Formula, Space group, Case, Functional, Result, measured
HoMn2, Fd-3m, -, r2SCAN, absorption of a small sphere in water (400 to 700 nm) 19 μm²/μm³; absorption of a small sphere in water (700 to 1350 nm) 4.9 μm²/μm³, -
RbGa3, I-4m2, at 600 K, r2SCAN, frequency below which heat is carried (50%) 35 cm-1; frequency below which heat is carried (90%) 81 cm-1, -
orthorhombic NaBaP3O9, P212121, "point defect Cl_O, 4a (0.01, 0.06, 0.93)", HSE06, transition level above valence band (+1/-1) 4.61 eV; transition level below conduction band (+1/-1) 2.84 eV, -
monoclinic Pb2UO5 (lead uranium oxide), C2/c, -, r2SCAN+rVV10, volume 16 Å³ per atom, -
monoclinic ordered SrIn0.5Al1.5, Cm, -, r2SCAN, "electrons per atom (filled shells, In 5s) 1.2; band centre from the Fermi level (filled shells, In 5s) -6.13 eV; electrons per atom (filled shells, In 5p) 2.6; band centre from the Fermi level (filled shells, In 5p) -2.52 eV; electrons per atom (filled shells, Al 3p) 2.5; band centre from the Fermi level (filled shells, Al 3p) -2.56 eV", -
trigonal YHf2N3 (yttrium hafnium nitride), P-3m1, -, MACE-MPA-0 (machine-learned potential), shear modulus (Hill average) 129.1 GPa; Young's modulus (Hill average) 325.6 GPa; elastic constant C11 399.6 GPa; elastic constant C12 136.3 GPa; elastic constant C13 150.4 GPa; elastic constant C33 366.5 GPa, -
orthorhombic Ca2BN2Cl, Pnma, -, r2SCAN, volume 17 Å³ per atom, volume = 16.94 Å³/atom (diffraction)
tetragonal RuIr2CuAl4 intermetallic, P4mm, -, r2SCAN, resistivity from phonons at 300 K (in the basal plane) 8.041 μΩ cm; resistivity from phonons at 300 K (along c) 10.27 μΩ cm; electron-phonon coupling constant λ 0.185; electrons' mean free path at 300 K 25.07 nm, -
Zr3Ir4, R-3, -, r2SCAN, states at Fermi level with spin-orbit coupling 0.66 per eV per atom; cohesive energy with spin-orbit coupling 6.88 eV/atom, -
hexagonal Co3Ni intermetallic, P-6m2, +1% isotropic strain within the (0001) plane, PBEsol, volume 11 Å³ per atom, -
hexagonal TiCuSn intermetallic, P63mc, -, r2SCAN, field gradient Vzz (Ti) -5.38 ×10²¹ V/m²; field gradient's asymmetry (Ti) 0.04; quadrupole coupling size (Ti) 32.2 MHz; highest NQR line (Ti) 6.89 MHz; field gradient Vzz (Cu) -0.38 ×10²¹ V/m²; field gradient's asymmetry (Cu) 0.19, -
"GaAs(111)A on top of MgAl2Se4(0001), fit 2", -, -, r2SCAN+rVV10 with HSE06 band edges, valence offset (film less substrate) 1.52 eV; conduction offset (film less substrate) 0.872 eV, -